Crystal  Symmetry  System  Theory  V/N [Å³ per atom]  measured
Sc<sub>2</sub>Sn  I4/mmm  -  DFT (LDA)  21.4  -
TlHSe  I4mm  -  r²SCAN+rVV10  25.8  -
AgCrZrSe<sub>4</sub>  Imma  -  DFT (r2SCAN)  23.8  -
Ti<sub>3</sub>Ir<sub>2</sub>Ga<sub>3</sub>  P-62m  -  DFT (r2SCAN)  15.7  -
Y<sub>6</sub>Se<sub>5</sub>  C2/m  -  r²SCAN+rVV10  25.0  -
BaAg<sub>2</sub>Pb<sub>2</sub>  I4/mmm  -  DFT (PBEsol)  28.0  -
InGaB2N4  I-42m  +0.8% uniaxial strain along [001]  DFT (PBEsol)  9.1  -
Sr23ZnNi24O72  Cm  no spin  r²SCAN+U  12.0  -
4H-ZnS  P63mc  +2% uniaxial strain along [11-20]  DFT (PBEsol)  19.4  unstrained ZnS (4-layer polytype, P63mc): volume 19.81 Å³/atom (diffraction)
YRu<sub>3</sub>AlSn  P6<sub>3</sub>/mmc  biaxially strained by +2.4% in the (0001) plane  DFT (PBEsol)  18.4  -
AgCu<sub>2</sub>VSe<sub>4</sub>  P-42m  -  DFT (r2SCAN)  24.0  -
HfNb<sub>2</sub>Au  P4mm  -  DFT (r2SCAN)  18.6  -
InGa<sub>5</sub>P<sub>6</sub>  P-4m2  -  DFT (r2SCAN)  21.1  -
Mg3Rh4Al  P4/mmm  -  DFT (r2SCAN)  14.3  -
CoPdZrSi<sub>2</sub>  F222  -  HISS  14.2  -
Ba<sub>3</sub>Zn<sub>2</sub>Ga<sub>4</sub>  P-6m2  -  DFT (r2SCAN)  28.7  -
Hg<sub>4</sub>AsI<sub>5</sub>  Cmce  -  r²SCAN+rVV10  36.2  -
MgZnO2  I41/amd  -  DFT (r2SCAN)  9.5  -
Li<sub>2</sub>ScUS<sub>4</sub>  P2/m  -  DFT (r2SCAN)  19.6  -
Pd4Cu5Au2  C2/m  -  DFT (r2SCAN)  13.9  -
MoRh<sub>3</sub>Pt<sub>12</sub>  P4/mmm  -  DFT (r2SCAN)  15.0  -
MgTa  P21/m  -  DFT (r2SCAN)  20.5  -
V<sub>2</sub>Pd<sub>9</sub>Sb  P4/mmm  -  DFT (r2SCAN)  15.2  -
AuGeSb  C2  -  r²SCAN+rVV10  24.3  -